composition, source, unit cell volume [Å³]
"Yb(Ni2P)2 (P42/mnm, 14 atoms per cell, powder X-ray diffraction)", experimental, 178.8
"Ni3Pb2S2 (R-3m, hexagonal axes, Z = 3, diffraction)", experimental, 367.8
"SnBr2 (hexagonal, P63/m, 18 atoms per cell, single crystal, X-ray diffraction)", experimental, 569.2
"Rh2O3 (R-3c, hexagonal axes, 30 atoms per cell, powder)", experimental, 315.7
"Ba5Gd8Mn4O21 (I4/m, 76 atoms per cell, diffraction)", experimental, 1136
"LiUF6 (LiSbF6 type, R-3, Z = 3, hexagonal axes)", experimental, 342.8
"C4H7O6N3 (P21/c, Z = 4, 100 K, diffraction)", experimental, 804.6
"Tm2In (P63/mmc, Z = 2, diffraction)", experimental, 159.5
"LiNa2(NH2)3 (P42/m, Z = 4, powder, X-ray diffraction)", experimental, 439.1
"VSi2 (P6422, 9 atoms per cell, diffraction)", experimental, 115.4
"Na4ZrMo4O16 (I41/a, Z = 4, diffraction)", experimental, 1421
"V3Pt (Pm-3n, 8 atoms per cell, X-ray powder diffraction)", experimental, 111.8